DFT results

Calculations on Li2Cr5O7 (P-1) with r²SCAN+U yield a ΔE<sub>f</sub> of -2.09 eV/atom.
Calculations on orthorhombic K2 Ni1 S2 (No. 71) with r²SCANh yield a ΔE<sub>f</sub> of -1.09 eV/atom.
As measured, LaCoO3 (R-3c) has a band gap of 0.6 eV (rhombohedral distorted perovskite). Calculations on rhombohedral perovskite lanthanum cobaltite (element: Co) with PBEsol+U+V (U and V by linear response) yield an energy gap at the PBEsol+U+V level of 1.80 eV.
With PBEsol, we obtain for tetragonal Co2 Ge1 Si1 Sr1 (No. 107) a ΔE<sub>f</sub> of -0.53 eV/atom.
With HSE06, we obtain for 2D layered perovskite cesium antimony iodide a theoretical smallest valence-to-conduction band separation at the same k-point of 1.87 eV.
Calculations on rhombohedral Mn1 O2 V1 (No. 166) with r²SCAN+U yield a maximum magnetic moment on an individual atom of 4.21 μ_B, a magnetic polarization J of 0.00 T and an E(lowest non-FM order) − E(FM) of -169 meV per magnetic atom.
Calculations on rhombohedral Au2 Ga2 In1 Sn1 (No. 160) with r²SCAN+rVV10 yield a density of 9.90 g/cm3, an energy above the lowest-energy combination of other phases of 31 meV/atom, a cohesive energy E<sub>c</sub> of 3.48 eV/atom and a D(E<sub>F</sub>) of 0.33 per eV per atom.
Calculations on trigonal Cu7 K5 P4 (No. 164) with r2SCAN yield a density of 3.33 g/cm3, an energy above the lowest-energy combination of other phases of 33 meV/atom and a cohesive energy E<sub>c</sub> of 3.15 eV/atom.
Calculations on GaBPSb (P3m1) (+4.5% biaxial strain in the (0001) plane) with PBEsol (remark: doubtful) yield a relative change in the (0001) interplanar spacing of -0.840 %.
Calculations on YAgMgS3 (P3m1) (gap: HSE06, wavelength: 589, thickness: 500) with PBEsol with independent particles and HSE06's gap yield a difference in optical absorption threshold between polarizations of 0.05 eV, an abs. coeff. (589 nm) of 0.00 per μm, a maximum theoretical power conversion efficiency (PCE) of a solar absorber layer 500 nm thick of 2.4 %, an ion-clamped dielectric constant within the independent-particle approximation (IPA) of 5.85 and an Abbe coefficient of 12.6.
With r2SCAN, we obtain for tetragonal Mn2 Pt5 Zn1 (No. 99) a maximum magnetic moment on an individual atom of 4.01 μ_B, a magnetic polarization J of 0.00 T, an absolute value of the spin polarization at E<sub>F</sub> of 0.0 % and an E(lowest non-FM order) − E(FM) of -202.6 meV per magnetic atom.
Calculations on orthorhombic Ni3 Rb2 S4 (No. 69) with r2SCAN yield an average volume per atom of 22.3 Å^3/atom.